Computed values

According to r2SCAN, ordered ScIn₀.₂Ga₀.₈ (space group P4/mmm) has an E_hull of 53 meV atom⁻¹, an atomisation energy per atom of 3.99 eV per atom, a DOS at the Fermi level of 0.39 per eV per atom, a band value of the electronic specific heat coefficient of 1.82 mJ/(mol K²) and a calculated density of 5.29 g/cm3.
At the r2SCAN level, Mn₂Pd₉Sb (space group P4/mmm) shows an E_hull of 13 meV atom⁻¹, an atomisation energy per atom of 4.20 eV per atom, a DOS at the Fermi level of 0.64 per eV per atom, a band value of the electronic specific heat coefficient of 18.1 mJ/(mol K²), a calculated density of 10.75 g/cm3 and a formation energy with SOC of -0.368 eV per atom.
At the PET-OMAD, anharmonic (SCPH), at 300 K, on a structure that the potential relaxed and DFT didn't level, TlGaSe₂ (space group I4/mcm) (temperature: 300) shows a V(300 K) from SCPH with an ML potential of 25.99 Å3/atom and a MLP-based SCPH phonon entropy S_ph at 300 K of 184.0 J/(mol K). In experiments on it, the volume is 26.01 Å³/atom (diffraction).
At the r2SCAN level, Fe₂Ni₉Au (space group P4/mmm) shows an E_hull of 35 meV atom⁻¹, an atomisation energy per atom of 4.60 eV per atom, a DOS at the Fermi level of 0.65 per eV per atom, a band value of the electronic specific heat coefficient of 18.4 mJ/(mol K²), a calculated density of 10.23 g/cm3 and a formation energy with SOC of -0.059 eV per atom.
At the r2SCAN level, Ni₈Sn (space group I4/mmm) shows an E_hull of 54 meV atom⁻¹, an atomisation energy per atom of 4.50 eV per atom, a DOS at the Fermi level of 1.03 per eV per atom, a band value of the electronic specific heat coefficient of 21.87 mJ/(mol K²), a calculated density of 9.47 g/cm3 and a formation energy with SOC of -0.005 eV per atom.
According to r2SCAN, LaFe₂As₂ (space group I4/mmm) has an E_hull of 57 meV atom⁻¹, an atomisation energy per atom of 4.52 eV per atom, a DOS at the Fermi level of 0.33 per eV per atom, a band value of the electronic specific heat coefficient of 3.90 mJ/(mol K²) and a calculated density of 7.03 g/cm3.
According to r2SCAN+rVV10, La₅SbSe₄ (space group I4/mmm) has an E_hull of 21 meV atom⁻¹, an atomisation energy per atom of 5.58 eV per atom, a DOS at the Fermi level of 0.53 per eV per atom, a band value of the electronic specific heat coefficient of 12.5 mJ/(mol K²), a calculated density of 6.37 g/cm3 and a formation energy with SOC of -2.107 eV per atom.
According to r2SCAN, AuRhSe₄ (space group P2/m) has an E_hull of 0.0 meV atom⁻¹, an atomisation energy per atom of 3.51 eV per atom, a DOS at the Fermi level of 0.017 per eV per atom, a band value of the electronic specific heat coefficient of 0.24 mJ/(mol K²), a calculated density of 7.72 g/cm3 and a formation energy with SOC of -0.352 eV per atom.
At the r2SCAN, harmonic level, orthorhombic Ni₂Si shows an upper edge divided by lower edge of the lowest-frequency gap in the r2SCAN phonon spectrum (set to 1 without a gap) of 1.19, a vibrational zero-point energy at the r²SCAN level of 44.8 meV atom⁻¹, a lattice vibrational entropy (r2SCAN, T = 298 K) of 75.6 J/(mol K) and a C_V per unit volume at 298 K (r²SCAN, harmonic) of 3.43 MJ/(m³·K).
At the PBEsol+DMFT level, Ti6PdSn (space group P3) shows a Sommerfeld coefficient γ of 22.544 mJ/(mol K²).
According to PBEsol+DMFT, Ti₄AuAsO₂ (space group P-6m2) has a Sommerfeld coefficient γ of 11.136 mJ/(mol K²).
According to first-order quasi-harmonic phonons in HSE06 (with r2SCAN's k-mesh correction), YAgO₂ (space group R-3m) has a HSE06 direction-averaged linear CTE at 300 K of 4.7 ×10⁻⁶ K⁻¹, a HSE06 average coefficient of linear thermal expansion between 300 and 1000 K of 5.9 ×10⁻⁶ K⁻¹, a mode-averaged Gruneisen parameter ⟨γ⟩ from HSE06 at T = 300 K of 0.74, a HSE06 thermal pressure coefficient at 300 K of 1.55 MPa/K, a HSE06-calculated bulk modulus in the Reuss approximation at T = 300 K of 108.1 GPa and an isobaric molar heat capacity at 300 K using the HSE06 hybrid functional of 83.6 J/(mol K).
At the PBEsol+DMFT level, ordered CoAl₀.₅Ga₀.₅ (space group Fm-3m) shows a Sommerfeld coefficient γ of 2.730 mJ/(mol K²).
At the r2SCAN+rVV10 level, Sr2GeSe4 (space group Ama2) shows a C_v(50 K) of 74.2 J/(mol K), a C_v(100 K) of 126.7 J/(mol K), a C_v(200 K) of 158.9 J/(mol K), a C_v(298 K) of 167.3 J/(mol K), a C_v(600 K) of 172.9 J/(mol K) and a C_v(1000 K) of 173.6 J/(mol K).
According to r2SCAN, Hf₂Zr₃Al (space group Pmc2₁) has an E_hull of 84 meV atom⁻¹, an atomisation energy per atom of 5.69 eV per atom, a DOS at the Fermi level of 0.99 per eV per atom, a band value of the electronic specific heat coefficient of 13.98 mJ/(mol K²), a calculated density of 8.35 g/cm3 and a formation energy with SOC of -0.130 eV per atom.
At the PBEsol+DMFT level, D1a WNi₄ shows a Sommerfeld coefficient γ of 13.750 mJ/(mol K²).